Within GGA-PBE, plutonium hexaboride (PuB6) in Pm-3m, No. 221 is found to have an average volume per atom of 9.9 Å³ per atom. When PuB6 (Pm-3m) is measured, the volume is 10.14 Å³/atom (diffraction). rubidium lead trifluoride (RbPbF3) in Pna21, No. 33 was studied in HSE, where its computed direct band gap equals 5.09 eV. Within GGA-PBEsol, matlockite-type BaFCl in P4/nmm is found to have a GH of 20.34 GPa, a Young's modulus (Voigt–Reuss–Hill average) of 53.44 GPa, an elastic stiffness constant C11 of 77.48 GPa, an elastic stiffness constant C12 of 26.93 GPa and an elastic stiffness constant C13 of 38.39 GPa. Experimentally, it has a C11 of 71.9 GPa (sound velocities), a C12 of 28.2 GPa (sound velocities) and a C13 of 31.9 GPa (sound velocities). Within PBE0@PBE, the (100) surface of PbCaO2 in Pmma (4.9 Å film) is found to have a surface ionization potential (IP) of 4.83 eV. Within GGA-PBE, the (100) rutile stannic oxide surface (12.1 Å thin film) is found to have a surface electron affinity χ of 6.62 eV. Measurements on SnO2 (P42/mnm) find a surface electron affinity of 4.8 eV. Within r²SCAN, Re2SrBaO6 in P4/mmm, No. 123 is found to have a theoretical density of 8.94 g/cm³, an energy relative to competing phases of 53 meV per atom and a cohesive energy of 5.90 eV/atom. Within r²SCAN, RaCO3 in P63mc is found to have a ΔEf of -2.37 eV/atom. PdCs2O2 in Immm, No. 71 was studied in r²SCAN+rVV10, where its average volume per atom equals 19.8 Å³ per atom.